A Ti-site vacancy in Ba2Ti4O9F2 (C2/m) (site 4i at 0.17 0 0.23) was studied in r2SCAN with HSE06 band edges, where its number of unpaired electrons per defect of charge +2 equals 0.00, its number of unpaired electrons per defect of charge +1 equals 1, its number of unpaired electrons per defect of charge 0 equals 2, its number of unpaired electrons per defect of charge -1 equals 1, its number of unpaired electrons per defect of charge -2 equals 0.00 and its number of unpaired electrons per defect of charge -4 equals 0.00. Within r2SCAN, ScCoPtIn (F-43m) is found to have a net magnetic moment μ of 0.00 Bohr magnetons per atom. Within r2SCAN+rVV10, Ba2TaAs3 (Cmcm) is found to have an average QTAIM charge of Ba of 1.29 e, an average QTAIM charge of Ta of 1.26 e and an average QTAIM charge of As of -1.28 e. A C-on-O substitution in monoclinic Sr2SiO4 (site 4e at 0.35 0.23 0.82) was studied in r2SCAN with HSE06 band edges (remark: further charges may be stable), where its E(+4/+2) - E_VBM equals 2.01 eV, its E_CBM - E(+4/+2) equals 4.33 eV, its E(+2/0) - E_VBM equals 2.43 eV, its E_CBM - E(+2/0) equals 3.91 eV, its E(0/-1) - E_VBM equals 3.56 eV and its E_CBM - E(0/-1) equals 2.77 eV. PdPtSe4 (P2/m) was studied in r2SCAN+rVV10, where its E_exf equals 25.2 meV Å⁻², its exfoliation energy per atom equals 102 meV per atom and its monolayer IP equals 5.84 eV. B4NP2As (Pmm2) was studied in GFN1-xTB (tight binding) (remark: without LO-TO splitting), where its highest phonon wavenumber at q = 0 (without LO–TO splitting) equals 876 cm-1. Within r2SCAN+rVV10, K2SrAl4Si4 (I4/mmm) is found to have a net magnetic moment μ of 0.00 Bohr magnetons per atom. Mg2RhAl4Ge2 (I4/mmm) was studied in r2SCAN, where its bulk modulus K equals 87 GPa. Measurements on Ni2In (P63/mmc) find a volume of 13.56 Å³/atom (diffraction). Within PBEsol, Ni2In (Cmcm) is found to have a volume per atom of 13.3 Å³/atom. Within r2SCAN, titanium-aluminum metallic glass (50 at.% Ti and 50 at.% Al) (remark: a learned potential made the glass; some cells are partly ordered) is found to have a Kubo–Greenwood electrical resistivity at 300 K of 213 μΩ·cm. La8CuSn2 (C2/m) was studied in r2SCAN, where its C44 equals 21.8 GPa, its C55 equals 11.6 GPa, its C66 equals 18.9 GPa, its C15 equals -7.4 GPa, its C25 equals 4.9 GPa and its C35 equals -6.5 GPa. Within DD-RSH-CAM, a Sb-on-Ge substitution in ordered Sn0.5Ge0.5O2 (Cmmm) is found to have an E(+1/0) - E_VBM of 4.25 eV and an E_CBM - E(+1/0) of 0.02 eV. Within PET-MAD-S 1.6 (machine-learned potential), W2N (P6_3/mmc) (+4.5% biaxial strain in the (10-10) plane) is found to have a volume per atom of 12.7 Å³/atom. Within HSE06, RbYLuF7 (Amm2) (on the lattice of CsYLuF7) is found to have a calculated band gap of 8.65 eV. Ba5Sb2O2 (P4/mmm) was studied in r2SCAN with spin–orbit coupling (remark: The undoped crystal's own electrons and holes change the coefficient by 10 μV/K or more up to 10¹⁸ per cm³ at 600 K and up to 10¹⁹ at 900 K, and the second set's often at heavier doping and lower temperature too. Those values hang on the gap, and on giving electrons and holes the same relaxation time. r2SCAN usually makes a gap too narrow. HSE06 gives these bands a gap of 0.68 eV), where its a-axis electrical conductivity per relaxation time σ/τ of the undoped material at 300 K equals 0.00011 ×10¹⁸ per Ω m s, its a-axis electrical conductivity per relaxation time σ/τ of the undoped material at 600 K equals 0.025 ×10¹⁸ per Ω m s, its a-axis electrical conductivity per relaxation time σ/τ of the undoped material at 900 K equals 0.19 ×10¹⁸ per Ω m s, its c-axis electrical conductivity per relaxation time σ/τ of the undoped material at 300 K equals 0.00013 ×10¹⁸ per Ω m s, its c-axis electrical conductivity per relaxation time σ/τ of the undoped material at 600 K equals 0.032 ×10¹⁸ per Ω m s and its c-axis electrical conductivity per relaxation time σ/τ of the undoped material at 900 K equals 0.27 ×10¹⁸ per Ω m s. Within r2SCAN, Y6Rh2Ga (Immm) is found to have a N_4d(EF) of Y in states/(eV·Y atom) of 0.75, a N_4d(EF) of Rh in states/(eV·Rh atom) of 0.16, a N_4s(EF) of Ga in states/(eV·Ga atom) of 0.032 and a N_4p(EF) of Ga in states/(eV·Ga atom) of 0.33. MnCu4O2 (R-3) was studied in r2SCAN (remark: the magnetic order is undecided), where its maximum local magnetic moment equals 4.06 μB, its volume magnetization μ0M equals 0.00 T, its magnitude of the spin polarization at the Fermi level equals 0.00 % and its energy of the lowest non-ferromagnetic order relative to the ferromagnetic state equals -52 meV per magnetic atom. Within r2SCAN+rVV10, YSc5Sb6 (C2/m) is found to have an EFG Vzz (Y) of -0.14 ×10²¹ V/m² and a ηQ(Y) of 0.87. MgIn2S4(100) covered by hexagonal GaN(11-20) was studied in r2SCAN+rVV10 with HSE06 band edges, where its valence band offset ΔEv (positive if lower in MgIn2S4) equals -0.42 eV and its conduction band offset ΔEc (positive if lower in MgIn2S4) equals 0.05 eV. Mobile electrons in CuNb13O33 (C2/m) was studied in r2SCAN with spin–orbit coupling (remark: The undoped crystal's own electrons and holes change the coefficient by 10 μV/K or more up to 10¹⁸ per cm³ at 900 K, and the second set's often at heavier doping and lower temperature too. Those values hang on the gap, and on giving electrons and holes the same relaxation time. r2SCAN usually makes a gap too narrow. HSE06 gives these bands a gap of 1.95 eV), where its thermopower at 900 K for a doping level of 1e+18 cm⁻³ equals -544 uV/K, its thermopower at 900 K for a doping level of 1e+19 cm⁻³ equals -421 uV/K, its thermopower at 900 K for a doping level of 1e+20 cm⁻³ equals -227 uV/K and its thermopower at 900 K for a doping level of 1e+21 cm⁻³ equals -82 uV/K. Within r2SCAN with spin–orbit coupling, electrons in La3(BO3)S3 (P-1) is found to have a thermopower at 600 K for a doping level of 1e+18 cm⁻³ of -562 uV/K, a thermopower at 600 K for a doping level of 1e+19 cm⁻³ of -364 uV/K, a thermopower at 600 K for a doping level of 1e+20 cm⁻³ of -167 uV/K and a thermopower at 600 K for a doping level of 1e+21 cm⁻³ of -30 uV/K. Within r2SCAN+rVV10, C2H8NO2P (P21/c) is found to have an average Bader volume per C atom of 11.6 Å3, an average Bader volume per H atom of 4.7 Å3, an average Bader volume per P atom of 4.1 Å3, an average Bader volume per O atom of 17.9 Å3 and an average Bader volume per N atom of 14.1 Å3. Within r2SCAN, LaCoAl4Si2 (P4/mmm) is found to have a volume per atom of 17.4 Å³/atom. Within r2SCAN, Ca4ZnO5 (I4) (remark: without LO-TO splitting) is found to have a highest phonon wavenumber at q = 0 (without LO–TO splitting) of 453 cm-1.